DFT results

1. hexagonal digallium trisulfide, Sb(Ga) (site 1 of 2), 1 in 12: DFT-HSE06 a-axis lattice constant 6.577 angstrom, cell length c 18.66 angstrom, mean dopant–neighbour distance over the 4 closest atoms 2.590 angstrom, relative change in volume per atom 3.275 %
2. orthorhombic Al3B4P5As2 (Imm2, No. 44), +0.75% biaxial strain in the (010) plane: DFT-r2SCAN a-axis lattice constant 3.517 angstrom, b lattice parameter 3.489 angstrom, cell length c 36.34 angstrom, D_calc 3.194 g/cc, mean nearest-neighbour distance 2.159 angstrom, minimum distance from Al to its nearest neighbors 2.299 angstrom
3. rhombohedral Hf2TaSe6 (R-3, No. 148), +0.8% biaxial strain in the (0001) plane: r²SCAN+D3(BJ) a-axis lattice constant 6.368 angstrom, cell length c 18.57 angstrom, D_calc 7.726 g/cc, mean nearest-neighbour distance 2.622 angstrom, minimum distance from Se to its nearest neighbors 2.611 angstrom, maximum distance from Se to its first-shell neighbors 2.661 angstrom
4. orthorhombic Y4GeBiSe2 (Imma, No. 74), -2% biaxial strain in the (001) plane: DFT-r2SCAN a-axis lattice constant 8.241 angstrom, b lattice parameter 8.273 angstrom, cell length c 12.01 angstrom, D_calc 6.453 g/cc, mean nearest-neighbour distance 2.893 angstrom, minimum distance from Y to its nearest neighbors 2.862 angstrom
5. trigonal Mn2ZnAs2 (P-3m1, No. 164): PBE+U a-axis lattice constant 4.233 angstrom, cell length c 6.583 angstrom; vs lab value: a = 4.099, c = 6.572 Å (diffraction)
6. laitakarite (Bi4Se3), +2.4% uniaxial strain along [0001]: r²SCAN+D3(BJ) a-axis lattice constant 4.246 angstrom, cell length c 41.77 angstrom, D_calc 8.197 g/cc, mean nearest-neighbour distance 2.944 angstrom, minimum distance from Bi to its nearest neighbors 2.881 angstrom, maximum distance from Bi to its first-shell neighbors 3.088 angstrom; vs lab value: unstrained Bi4Se3 (laitakarite type, R-3m): a = 4.27, c = 39.97 Å
7. body-centered tetragonal indium metal: vdW-DF-cx a-axis lattice constant 3.199 angstrom, cell length c 5.045 angstrom; vs lab value: a = 3.25, c = 4.95 Å (tetragonal)
8. rock-salt HfC (Fm-3m): DFT-PBEsol a-axis lattice constant 4.607 angstrom; vs lab value: a = 4.628 Å (B1)
9. orthorhombic RbY(TeO3)2 (Pnma, No. 62): r²SCAN+D4 a-axis lattice constant 13.700 angstrom, b lattice parameter 6.062 angstrom, cell length c 8.524 angstrom; vs lab value: a = 13.728, b = 6.041, c = 8.632 Å (298 K, diffraction, on the paper's own axes)
10. tetragonal HgZn4Te5 (I-4m2, No. 119), As(Te) (site 1 of 3), 1 in 25: DFT-r2SCAN a-axis lattice constant 4.357 angstrom, cell length c 31.10 angstrom, mean dopant–neighbour distance over the 4 closest atoms 2.408 angstrom, relative change in volume per atom -1.093 %
11. tetragonal Co4Au (I4/m, No. 87), spins ferromagnetic: DFT-PBEsol a-axis lattice constant 5.695 angstrom, cell length c 3.616 angstrom, D_calc 12.26 g/cc, mean nearest-neighbour distance 2.429 angstrom
12. tungsten(IV) selenide, Sb(W) in a sheet, 1 in 12: DFT-r2SCAN a-axis lattice constant 3.382 angstrom, vertical distance between the top and bottom atoms 3.329 angstrom, mean dopant–neighbour distance over the 6 closest atoms 2.715 angstrom, areal strain based on area per atom 4.114 %